La<sub>6</sub>ScSe<sub>8</sub> (space group Fm-3m) / r²SCAN+rVV10 / V/N: 29.1 Å³/atom
Co3RuAl2 (space group P4mm) / r²SCAN / V/N: 12.1 Å³/atom
Y<sub>5</sub>Zr<sub>3</sub> (space group Cmmm) / r²SCAN / V/N: 28.6 Å³/atom
Al3N2P (space group I-4m2) / r²SCAN / V/N: 13.2 Å³/atom
SnGe<sub>2</sub>Te<sub>3</sub> (space group P2<sub>1</sub>/m) / rev-vdW-DF2 / V/N: 30.0 Å³/atom
monoclinic O₁₀SSeSn₂ (space group C2), under 3 GPa / SevenNet-0+D3(BJ) (machine-learned potential) / V/N: 13.2 Å³/atom
LiNpO2(PO4) (space group P-1) / r²SCAN+U / V/N: 13.3 Å³/atom
LaY2P3 (space group P-3m1) / r²SCAN / V/N: 24.6 Å³/atom
Sc<sub>8</sub>CAs<sub>3</sub>Se<sub>4</sub> (space group R-3m) / r²SCAN / V/N: 19.5 Å³/atom
MoSbF<sub>6</sub> (space group P-3) / PET-OMat-S (machine-learned potential) (remark: not the ground state) / V/N: 18.2 Å³/atom
gadolinium americium zirconium oxide Gd₃AmZr₄O₁₄ (space group R-3m, rhombohedral) / r²SCAN / V/N: 13.5 Å³/atom
BaPdS (space group Cmcm) / r²SCAN / V/N: 25.6 Å³/atom
NiIrO3 (space group P-1) / r²SCAN+U / V/N: 10.4 Å³/atom
FrPbF<sub>3</sub> (space group R3c) / r²SCAN / V/N: 22.7 Å³/atom
Ag<sub>2</sub>GeSbTe<sub>4</sub> (space group P2/m) / r²SCAN+rVV10 / V/N: 26.3 Å³/atom
Ti<sub>8</sub>Ru<sub>3</sub>Pd (space group P4/mmm) / PET-OMat-S (machine-learned potential) / V/N: 15.5 Å³/atom
In<sub>2</sub>SbAs (space group P-6m2) / r²SCAN / V/N: 25.9 Å³/atom
MgTi<sub>3</sub>Pt<sub>4</sub> (space group Pmma) / r²SCAN / V/N: 15.5 Å³/atom
Lu<sub>2</sub>CN<sub>2</sub>O<sub>2</sub> (space group P6<sub>3</sub>/mmc) / SevenNet-l3i5 (machine-learned potential) / V/N: 13.2 Å³/atom
18R-SnSe<sub>2</sub> / rev-vdW-DF2 / V/N: 26.2 Å³/atom [measured: SnSe2 (P-3m1): volume 25.73 Å³/atom (diffraction)]
Ti<sub>6</sub>NbAl<sub>5</sub> (space group P2/m), at 16 gigapascals / r²SCAN / V/N: 14.7 Å³/atom
InAlSb<sub>2</sub> (space group Pmm2) / LDA / V/N: 30.7 Å³/atom
VPt (space group P4/mmm) / GGA-PBEsol / V/N: 13.8 Å³/atom [measured: volume 14.08 Å³/atom (diffraction)]
TiRh<sub>7</sub> (space group Fm-3m), -2% (110) biaxial strain / SevenNet-l3i5 (machine-learned potential) / V/N: 14.0 Å³/atom
ZrTaC<sub>2</sub> (space group P-3m1), superlattice with 3/3 periodicity / PET-OMAD-S (machine-learned potential) / V/N: 11.7 Å³/atom
NiCoMnO<sub>5</sub>(OH) (space group Pmn2<sub>1</sub>) / r²SCAN / V/N: 8.0 Å³/atom
PdCu<sub>2</sub>Au (space group I4/mmm) / r²SCAN / V/N: 13.8 Å³/atom
SrAg<sub>6</sub>Si<sub>2</sub> (space group P4/mmm) / r²SCAN+rVV10 / V/N: 18.7 Å³/atom
ScPt2Zn3 (space group P6/mmm) / WC / V/N: 15.8 Å³/atom
La<sub>4</sub>Pd<sub>12</sub>P (space group I4mm) / r²SCAN / V/N: 18.5 Å³/atom
PuOs<sub>2</sub> (space group Fd-3m) / r²SCAN / V/N: 18.0 Å³/atom [measured: volume 17.79 Å³/atom (diffraction)]
Na4Cd2SnSiS8 (space group P1) / r²SCAN+rVV10 / V/N: 25.2 Å³/atom